Simulation summary

* triclinic KLi₄NbO₅ [P1̄]: r2SCAN highest phonon frequency 818 cm-1, mean phonon frequency 388 cm-1, Debye temperature of the mean phonon frequency 744 K, widest phonon gap 9 cm-1, zero point energy 72.2 meV/atom, isochoric specific heat at 298 K 0.843 J/(g K)
* monoclinic InO₆RuSr₂ [P2₁/c]: r2SCAN highest phonon frequency 753 cm-1, mean phonon frequency 306 cm-1, Debye temperature of the mean phonon frequency 587 K, widest phonon gap 83 cm-1, zero point energy 56.9 meV/atom, isochoric specific heat at 298 K 0.417 J/(g K)
* rhombohedral F₆FeV [R3̄]: r2SCAN+U highest phonon frequency 631 cm-1, mean phonon frequency 297 cm-1, Debye temperature of the mean phonon frequency 569 K, widest phonon gap 35 cm-1, zero point energy 55.2 meV/atom, isochoric specific heat at 298 K 0.747 J/(g K)
* monoclinic FeO₆V₂ [C2/m]: r2SCAN+U highest phonon frequency 964 cm-1, highest longitudinal phonon frequency at gamma 963 cm-1, mean phonon frequency 398 cm-1, Debye temperature of the mean phonon frequency 764 K, widest phonon gap 0 cm-1, zero point energy 74.1 meV/atom
* orthorhombic Br₃CdRb [Pnma]: r2SCAN+rVV10 highest phonon frequency 185 cm-1, highest longitudinal phonon frequency at gamma 185 cm-1, mean phonon frequency 92 cm-1, Debye temperature of the mean phonon frequency 176 K, widest phonon gap 0 cm-1, zero point energy 17.1 meV/atom
* monoclinic CaOSe₂V [C2/m]: r2SCAN highest phonon frequency 689 cm-1, mean phonon frequency 211 cm-1, Debye temperature of the mean phonon frequency 404 K, widest phonon gap 171 cm-1, zero point energy 39.2 meV/atom, isochoric specific heat at 298 K 0.424 J/(g K)
* orthorhombic O₄RhV [Cmcm]: r2SCAN highest phonon frequency 967 cm-1, highest longitudinal phonon frequency at gamma 951 cm-1, mean phonon frequency 425 cm-1, Debye temperature of the mean phonon frequency 815 K, widest phonon gap 110 cm-1, zero point energy 79.0 meV/atom
* orthorhombic O₁₇Sr₅Ta₅ [Pnnm]: r2SCAN (remark: has imaginary modes; may be too low, without LO-TO splitting) highest phonon frequency 884 cm-1
* monoclinic Bi₂Se₃ [P2₁/m]: r2SCAN+rVV10 highest phonon frequency 187 cm-1, highest longitudinal phonon frequency at gamma 187 cm-1, mean phonon frequency 100 cm-1, Debye temperature of the mean phonon frequency 192 K, widest phonon gap 0 cm-1, zero point energy 18.6 meV/atom; vs experimental value: Bi2Se3 (R-3m): Debye temperature = 182 K (calorimetric, low-temperature specific heat)
* orthorhombic BaOSeZn [Cmcm]: r2SCAN highest phonon frequency 625 cm-1, highest longitudinal phonon frequency at gamma 625 cm-1, mean phonon frequency 177 cm-1, Debye temperature of the mean phonon frequency 340 K, widest phonon gap 154 cm-1, zero point energy 33.0 meV/atom
* rhombohedral AlB₃Ba₃O₉ [R3̄]: r2SCAN highest phonon frequency 1341 cm-1, highest longitudinal phonon frequency at gamma 1325 cm-1, mean phonon frequency 479 cm-1, Debye temperature of the mean phonon frequency 919 K, widest phonon gap 260 cm-1, zero point energy 89.1 meV/atom
* KNO₃ phase IV: r2SCAN highest phonon frequency 1486 cm-1, highest longitudinal phonon frequency at gamma 1486 cm-1, mean phonon frequency 486 cm-1, Debye temperature of the mean phonon frequency 932 K, widest phonon gap 514 cm-1, zero point energy 90.3 meV/atom
* triclinic NiO₆V₂: r2SCAN+U highest phonon frequency 1033 cm-1, highest longitudinal phonon frequency at gamma 1033 cm-1, mean phonon frequency 413 cm-1, Debye temperature of the mean phonon frequency 792 K, widest phonon gap 46 cm-1, zero point energy 76.7 meV/atom
* SrHCl [P4/nmm]: r2SCAN highest phonon frequency 1075 cm-1, highest longitudinal phonon frequency at gamma 1075 cm-1, mean phonon frequency 382 cm-1, Debye temperature of the mean phonon frequency 733 K, widest phonon gap 557 cm-1, zero point energy 71.1 meV/atom
* PdSO4 [C2/c]: r2SCAN highest phonon frequency 1160 cm-1, highest longitudinal phonon frequency at gamma 1154 cm-1, mean phonon frequency 493 cm-1, Debye temperature of the mean phonon frequency 946 K, widest phonon gap 263 cm-1, zero point energy 91.7 meV/atom
* cubic AsCrSe [P2₁3]: r2SCAN highest phonon frequency 273 cm-1, mean phonon frequency 189 cm-1, Debye temperature of the mean phonon frequency 363 K, widest phonon gap 45 cm-1, zero point energy 35.1 meV/atom, isochoric specific heat at 298 K 0.337 J/(g K)
* triclinic Ag₃Cu₃P₂S₈ [P1]: r2SCAN highest phonon frequency 531 cm-1, highest longitudinal phonon frequency at gamma 527 cm-1, mean phonon frequency 212 cm-1, Debye temperature of the mean phonon frequency 407 K, widest phonon gap 76 cm-1, zero point energy 39.5 meV/atom
* Mg4Se3S [R3m]: r2SCAN+rVV10 highest phonon frequency 396 cm-1, highest longitudinal phonon frequency at gamma 396 cm-1, mean phonon frequency 207 cm-1, Debye temperature of the mean phonon frequency 397 K, widest phonon gap 35 cm-1, zero point energy 38.4 meV/atom
* orthorhombic Cd₃O₄Zn [Cmmm]: r2SCAN (remark: has imaginary modes; may be too low, without LO-TO splitting) highest phonon frequency 520 cm-1
* cubic Ba₂DyO₆Sb [Fm3̄m]: r2SCAN highest phonon frequency 764 cm-1, mean phonon frequency 291 cm-1, Debye temperature of the mean phonon frequency 559 K, widest phonon gap 116 cm-1
* tetragonal GeLaRu [P4/nmm]: r2SCAN highest phonon frequency 246 cm-1, mean phonon frequency 145 cm-1, Debye temperature of the mean phonon frequency 278 K, widest phonon gap 22 cm-1, zero point energy 26.9 meV/atom, isochoric specific heat at 298 K 0.228 J/(g K)
* orthorhombic As₂OSeSr₅ [Cmc2₁]: r2SCAN+rVV10 highest phonon frequency 446 cm-1, highest longitudinal phonon frequency at gamma 405 cm-1, mean phonon frequency 141 cm-1, Debye temperature of the mean phonon frequency 271 K, widest phonon gap 53 cm-1, zero point energy 26.3 meV/atom
* rhombohedral Nb₄Se₈Si [R3m]: r2SCAN highest phonon frequency 366 cm-1, highest longitudinal phonon frequency at gamma 366 cm-1, mean phonon frequency 184 cm-1, Debye temperature of the mean phonon frequency 352 K, widest phonon gap 23 cm-1, zero point energy 34.1 meV/atom
* rhombohedral INbSe [R3m]: r2SCAN+rVV10 highest phonon frequency 311 cm-1, mean phonon frequency 154 cm-1, Debye temperature of the mean phonon frequency 296 K, widest phonon gap 43 cm-1, zero point energy 28.7 meV/atom, isochoric specific heat at 298 K 0.237 J/(g K)
* hexagonal AlB₂ [P6/mmm]: r2SCAN highest phonon frequency 1017 cm-1, mean phonon frequency 508 cm-1, Debye temperature of the mean phonon frequency 975 K, widest phonon gap 0 cm-1, zero point energy 94.5 meV/atom, isochoric specific heat at 298 K 0.970 J/(g K)
* L12 Pt₃Sc [Pm3̄m]: r2SCAN highest phonon frequency 267 cm-1, mean phonon frequency 147 cm-1, Debye temperature of the mean phonon frequency 281 K, widest phonon gap 35 cm-1, zero point energy 27.3 meV/atom, isochoric specific heat at 298 K 0.151 J/(g K)
* tetragonal Se₂Sr [I4/mcm]: r2SCAN+rVV10 highest phonon frequency 269 cm-1, mean phonon frequency 125 cm-1, Debye temperature of the mean phonon frequency 241 K, widest phonon gap 74 cm-1, zero point energy 23.3 meV/atom, isochoric specific heat at 298 K 0.294 J/(g K)
* triclinic As₂F₁₂Mg [P1̄]: r2SCAN+rVV10 highest phonon frequency 794 cm-1, highest longitudinal phonon frequency at gamma 794 cm-1, mean phonon frequency 359 cm-1, Debye temperature of the mean phonon frequency 689 K, widest phonon gap 58 cm-1, zero point energy 66.8 meV/atom
* tetragonal CrInMgO₄ [P4₁22]: r2SCAN+U highest phonon frequency 715 cm-1, mean phonon frequency 386 cm-1, Debye temperature of the mean phonon frequency 741 K, widest phonon gap 26 cm-1, zero point energy 71.8 meV/atom, isochoric specific heat at 298 K 0.506 J/(g K)
* orthorhombic KN₃Si₂ [Cmc2₁]: r2SCAN highest phonon frequency 1284 cm-1, highest longitudinal phonon frequency at gamma 1284 cm-1, mean phonon frequency 522 cm-1, Debye temperature of the mean phonon frequency 1001 K, widest phonon gap 170 cm-1, zero point energy 97.1 meV/atom
* Na6ZnS4 [P63mc]: r2SCAN highest phonon frequency 327 cm-1, highest longitudinal phonon frequency at gamma 327 cm-1, mean phonon frequency 173 cm-1, Debye temperature of the mean phonon frequency 332 K, widest phonon gap 15 cm-1, zero point energy 32.2 meV/atom
* antipolar orthorhombic O₂Zr: r2SCAN highest phonon frequency 798 cm-1, highest longitudinal phonon frequency at gamma 798 cm-1, mean phonon frequency 374 cm-1, Debye temperature of the mean phonon frequency 717 K, widest phonon gap 7 cm-1, zero point energy 69.5 meV/atom; vs experimental value: O2Zr (fluorite, Fm-3m): zone-centre LO phonon = 680 cm⁻¹